Crystal	Symmetry	Case	Functional	Remark	Result	observed
Sn₂PtY₆	P-62m, #189	-	DFT (r2SCAN)	-	resistivity times mean free path along worst axis 84.8 ×10⁻¹⁶ Ω m²; spin polarisation of current 16 %	-
YₓBi₁₋ₓVO₄ (x = 0.375)	I4₁/amd, #141	random substitutional alloy	hybrid DFT (HSE06)	-	calculated band gap with spin-orbit coupling 3.96 eV; calculated gap bowing 1.34 eV; bowing with spin-orbit coupling 1.57 eV	-
Nd₂Si₂O₇	P2₁/c, #14	-	hybrid DFT (HSE06)	-	electronic permittivity 3.33; refractive index 1.82; birefringence 0.033; reflectance below the gap 0.085; electronic polarisability 14.3 Å³ per formula unit	-
SnInSe₂	R-3m, #166	-	r2SCAN+rVV10	-	absorption of a small sphere in water (400 to 700 nm) 9.0 μm²/μm³; absorption of a small sphere in water (700 to 1350 nm) 8.4 μm²/μm³	-
Ni₉Fe₂Mn	P4/mmm, #123	-	DFT (r2SCAN)	-	field gradient Vzz (Mn) 0.11 ×10²¹ V/m²; field gradient's asymmetry (Mn) 0.00; quadrupole coupling size (Mn) 0.842 MHz; highest NQR line (Mn) 0.253 MHz; field gradient Vzz (Fe) -0.02 ×10²¹ V/m²	-
Ag2SnTe3	Cmc21	-	r2SCAN + spin-orbit coupling	The undoped crystal's own electrons and holes change the coefficient by 10 μV/K or more up to 10¹⁸ per cm³ at 300 K, up to 10¹⁹ at 600 K and up to 10²⁰ at 900 K, and the second set's often at heavier doping and lower temperature too. Those values, of which some even have their sign reversed, hang on the gap, and on giving electrons and holes the same relaxation time. r2SCAN usually makes a gap too narrow. HSE06 gives these bands a gap of 0.38 eV	undoped Seebeck coefficient (c, 300 K) -124 μV/K; undoped Seebeck coefficient (c, 600 K) -81 μV/K; undoped Seebeck coefficient (c, 900 K) -13 μV/K	-
C12H30N4O4	P-1	-	r2SCAN+rVV10	-	distance to the next valence band 0.00 eV	-
Ti₁₆Ge₅N₁₂	P-6m2, #187	-	DFT (r2SCAN)	-	volume 11.3 Å³/atom	-
AlSb	F-43m, #216	-	HSEsol	-	calculated band gap 1.68 eV	band gap = 1.6 eV
TiK₃Cl₆	P2₁/c, #14	-	r2SCAN+U+rVV10	-	other spins edge below the valence band top 1.69 eV; other spins edge above the conduction band bottom 0.61 eV	-
Pt2Mo-type Ni₂V	Immm, #71	+3% axial strain in the [001] direction	hybrid DFT (HSE06)	-	density of states within about 0.2 eV of the Fermi level 0.587 states/eV per atom; mean Fermi velocity 5.047 10⁵ m/s; energy relative to the unstrained cell 7.044 meV/atom; uniaxial stress, positive in tension 6.649 GPa	-
NpAlO₃	R-3c, #167	-	r2SCAN+U	-	electrons per atom (filled shells, Al 3p) 0.6; band centre from the valence band top (filled shells, Al 3p) -6.34 eV; electrons per atom (filled shells, Np 6d) 1.1; band centre from the valence band top (filled shells, Np 6d) -5.06 eV; electrons per atom (filled shells, Np 5f) 4.2; band centre from the valence band top (filled shells, Np 5f) -0.28 eV	-
In₄AuPd₂Rh	R-3m, #166	-	DFT (r2SCAN)	-	resistivity times mean free path along worst axis 11.3 ×10⁻¹⁶ Ω m²	-
Al₃LiRb₂H₁₂	R-3m, #166	-	r2SCAN + spin-orbit coupling	-	valence spin splitting 0.00 meV; valence spin splitting coefficient α 0.00 eV Å; conduction spin splitting 0.00 meV; conduction spin splitting coefficient α 0.00 eV Å	-
wurtzite AlN	-	germanium-germanium pair (GeAl–GeAl)	hybrid DFT (HSE06)	-	binding energy (positive if they attract) (Ge_Al(+1) + Ge_Al(+1) → Ge_Al–Ge_Al(+2)) -0.57 eV; binding energy (positive if they attract) (Ge_Al(-1) + Ge_Al(+1) → Ge_Al–Ge_Al(0)) 0.71 eV	-
Pt₃La₂Ge₄Si	P-4m2, #115	-	DFT (r2SCAN)	-	interband ε2 (3 eV) 15; interband ε2 (5 eV) 8.0	-